tetragonal Pd3Zn (#139) by r2SCAN -> formation enthalpy -0.34 eV per atom
ScHfSn (P4/nmm) by r2SCAN -> crystallographic density D_x 8.12 g/cm3, energy above the lowest-energy combination of other phases 6 meV atom⁻¹, cohesive energy (E_coh) 5.11 eV per atom, density of states at the Fermi level 0.52 per eV per atom
Cs3Y2PuTe6 (C2/m) by r2SCAN+rVV10 -> valence band effective density of states N_v at 300 K 8.7e+18 per cm³, energy separation to the next valence band of the same spin 0.11 eV, magnitude of the VBM offset between spin channels 0.44 eV
TaTiAu8 (Cmmm) by PBEsol -> frequency of the lowest Γ-point optical mode (negative values denote imaginary frequencies) 52.70 cm⁻¹
cubic NiMn2Te4 (#227) by r2SCAN -> mean Bader basin volume V_Bader of Ni 16.2 Å³, mean Bader basin volume V_Bader of Mn 12.8 Å³, mean Bader basin volume V_Bader of Te 33.4 Å³
TaNbMn (Imma), on the lattice of TaVMn by PET-OMat-S (machine-learned potential) -> frequency of the lowest Γ-point optical mode (negative values denote imaginary frequencies) 105.1 cm⁻¹
monoclinic Ag3CuF6 (#14) by r2SCAN+U -> formation enthalpy -1.44 eV per atom
monoclinic Ba2SnIr3O12 (#5) by r2SCAN -> formation enthalpy -1.49 eV per atom
monoclinic Li2SmSbS4 (#10) by HSE06 (remark: 4f levels left out) -> calculated bandgap 1.91 eV
YTa7O19 (P-6c2), at 300 K by r2SCAN -> third-order anharmonic force in classically sampled thermal configurations as a percent of the harmonic force 12, four-phonon percentage of the total scattering rate of heat-carrying phonons 16, Wigner coherence term as a percentage of total κ_L 34
Ca2LaCu2Ge2 (R-3m) by r2SCAN+rVV10 -> formation enthalpy -0.56 eV per atom
monoclinic Ca2FeMoO6 (#12) by HSE06 -> max abs(m) in Fe atomic spheres 3.50 μ_B; vs observed: Ca2FeMoO6 (P21/c): ordered moment = 4 μB (for Fe, neutron diffraction)